formula; space group; case; measured; method; remark; volume [Å³/atom]
HgTe; No. 136; -; HgTe (F-43m): volume = 33.50 Å³/atom (diffraction); r2SCAN; -; 37.6
NbNa2F6; No. 136; -; volume = 14.51 Å³/atom (diffraction); r2SCAN; -; 14.3
L12 FeNi3; No. 221; (001) biaxial strain, ε = +1.2%; unstrained FeNi3 (Pm-3m): volume = 11.14 Å³/atom (diffraction); EAM (force field); -; 11.2
PuCrRbO6; No. 4; -; -; r2SCAN; -; 18.7
TeSe2; No. 5; uniaxially strained by -1.6% along [010]; -; r²SCAN+D3(BJ); -; 28.8
InAgK2Cl6; No. 14; -; -; r²SCAN+rVV10; -; 25.9
ordered V2Ga0.5Al0.5N; No. 187; -; -; OFR2; -; 11.4
CoNa2Cl6; No. 14; -; -; r²SCAN+U; -; 22.3
ZrS2; P63mc; -4.5% biaxial strain in the (0001) plane; -; MACE-MPA-0+D3(BJ) (machine-learned potential); -; 20.9
Al2TeSSe; No. 9; -; -; r2SCAN; doubtful: two programs disagree under PBEsol; 28.8
ZnInHf; No. 129; -; -; PET-MAD-S 1.6 (machine-learned potential); -; 20.5
MoZr2Mg; No. 123; uniaxially strained by +1.5% along [001]; -; r²SCAN+rVV10; -; 20.6
ScV2Ru3; P4/mmm; -; -; r2SCAN; -; 14.3
In3La; No. 139; -; -; r2SCAN; -; 27.4
BaMg5Ga2; Immm; -; -; r2SCAN; -; 25.0
AuSr2P; No. 225; -; -; SOGGA; -; 25.2
ordered V5In0.5Ga0.5; No. 12; -; -; PBEsol; -; 13.6
SnZrSeS2; No. 62; -; -; r²SCAN+rVV10; -; 25.1
YLaO4; No. 1; (010) biaxial strain, ε = +3%; -; r2SCAN; -; 14.7
Ru6SiP3; P21/m; -; -; r2SCAN; -; 13.8
Ru3NiSi2; P-4m2; -; -; PBEsol; -; 13.9
Nb2Ta2Ti2C3; No. 12; (001) biaxial strain, ε = -0.75%; -; SevenNet-0 (machine-learned potential); -; 13.8
CuDyCaTe3; No. 11; -; -; r²SCAN+rVV10; -; 28.9
Cs2AlH5; P4/mmm; -; -; PBEsol; -; 18.8
Ba3Si4; No. 136; -; -; r2SCAN; -; 31.4
Dy3CuO; Cmcm; -; -; r2SCAN; -; 19.9
half-Heusler CoTiSb; -; -; -; r2SCAN; -; 16.7
NiCoSi; No. 62; -; -; r2SCAN; -; 10.6
SnZnSc2O6; No. 146; -; -; LDA+U; -; 11.2
ordered Zr0.75Ti0.25Se2; No. 166; -; -; rev-vdW-DF2; -; 25.1
NbLa2O5; No. 12; -; -; r2SCAN; -; 15.6
ZrO5C2; No. 129; -; -; r²SCAN+rVV10; -; 12.4